ZnBe2S3 in Cmc21 was studied in DFT-HSE06, where its computed Eg^dir equals 4.93 eV.
Within DFT-HSE06, rhombohedral Er4Ra3O9 in R3, No. 146 (remark: 4f levels left out) is found to have a computed Eg^dir of 4.67 eV.
tetragonal LiRbSe in P4/nmm, No. 129 was studied in DFT-HSE06, where its computed Eg^dir equals 3.44 eV.
Within DFT-r2SCAN, cubic RuNbAs in F-43m, No. 216 is found to have a computed Eg^dir of 1.92 eV.
Measurements on Ni3TeO6 (R3) find a band gap of 2.6 eV (single crystal, optical transmittance). rhombohedral Ni3TeO6 in R-3, No. 148 was studied in r2SCANh, where its computed Eg^dir equals 3.32 eV and its ρ equals 6.19 g/cm^3.
Experiment gives MoWSe2S2 (alloy, P63/mmc) an optical gap of 1.74 eV (nanostructure, UV-Vis absorbance). Within HSE06+D3, hexagonal MoWSe2S2 in P-6m2, No. 187 is found to have a computed Eg^dir of 1.14 eV, a computed Eg^SOC of 0.89 eV, a ρ of 7.83 g/cm^3 and a decomposition energy ΔEd (compound minus competing phases) of 44 meV atom⁻¹.
cubic NbK3Se4 in I-43m, No. 217 was studied in DFT-HSE06, where its computed Eg^dir equals 2.47 eV.
rhombohedral TiHgBi2O6 in R3, No. 146 was studied in DFT-HSE06, where its computed Eg^dir equals 3.45 eV, its ρ equals 8.69 g/cm^3 and its decomposition energy ΔEd (compound minus competing phases) equals 70 meV atom⁻¹.
Within DFT-r2SCAN, BiWN3 in R3c is found to have a computed Eg^dir of 1.73 eV.
Within DFT-HSE06, Li3AlGeO5 in Cm is found to have a computed Eg^dir of 5.93 eV.
Within DFT-r2SCAN, KFeSe2 in C2/c is found to have a computed Eg^dir of 1.25 eV.
triclinic Ga3P3Se2S10 in P1, No. 1 was studied in r2SCAN+rVV10, where its computed Eg^dir equals 2.68 eV.
Within DFT-HSE06, Suzuki phase MgLi6F8 is found to have a computed Eg^dir of 10.96 eV.
Within HSEsol, tetragonal BaLi2Te2 in I4/mmm, No. 139 is found to have a computed Eg^dir of 1.89 eV, a ρ of 4.90 g/cm^3 and a decomposition energy ΔEd (compound minus competing phases) of 26 meV atom⁻¹.
orthorhombic Mg2BN2H in Imm2, No. 44 was studied in DFT-HSE06, where its computed Eg^dir equals 5.35 eV.
Within DFT-HSE06, BaLa2MgO5 in I4/mcm is found to have a computed Eg^dir of 5.00 eV.
Within r2SCAN+rVV10, NaScSe2 in R-3m is found to have a computed Eg^dir of 2.29 eV.
KCrF3 in C2/m was studied in DFT-PBE, where its computed Eg^dir equals 1.15 eV.
Within DFT-HSE06, 2H-LiNbSe2 in P63/mmc is found to have a computed Eg^dir of 1.67 eV.
Hg5Cd2Se2I10 in Amm2 was studied in DFT-PBE, where its computed Eg^dir equals 1.72 eV.
Within DFT-HSE06, Sc2PtHgSn2 in P-4m2 is found to have a computed Eg^dir of 0.34 eV, a ρ of 8.79 g/cm^3 and a decomposition energy ΔEd (compound minus competing phases) of -58 meV atom⁻¹.
tetragonal TaGdNaKO5 in P4/nmm, No. 129 was studied in DFT-r2SCAN, where its computed Eg^dir equals 3.72 eV.
RbAuCO3 in Fmmm was studied in HSE06+D3, where its computed Eg^dir equals 2.57 eV and its ρ equals 5.82 g/cm^3.
triclinic TiP2Se3S3 in P1, No. 1 was studied in DFT-HSE06, where its computed Eg^dir equals 2.09 eV.
LiGe(CN2)N in P3m1 was studied in DFT-r2SCAN, where its computed Eg^dir equals 0.85 eV.
Within DFT-HSE06, tetragonal Sn2AlLiSb4 in I-4, No. 82 is found to have a computed Eg^dir of 0.93 eV.
rhombohedral WMnN2 in R3m, No. 160 was studied in DFT-HSE06, where its computed Eg^dir equals 1.79 eV.
monoclinic AuCuK2Cl6 in C2/m, No. 12 was studied in HSEsol, where its computed Eg^dir equals 1.48 eV, its computed Eg^SOC equals 1.49 eV, its ρ equals 3.45 g/cm^3 and its decomposition energy ΔEd (compound minus competing phases) equals 31 meV atom⁻¹.
Within DFT-HSE06, orthorhombic PaO2Cl in Cmcm, No. 63 is found to have a computed Eg^dir of 4.41 eV.
Li2GeN2 in P-3m1 was studied in DFT-HSE06, where its computed Eg^dir equals 4.20 eV and its ρ equals 4.51 g/cm^3.
Within r2SCAN+rVV10, monoclinic TcOF2 in Cc, No. 9 is found to have a computed Eg^dir of 1.28 eV.
monoclinic NpBa2CsO6 in Pc, No. 7 (spin polarisation off) was studied in DFT-r2SCAN, where its computed Eg^dir equals 1.42 eV.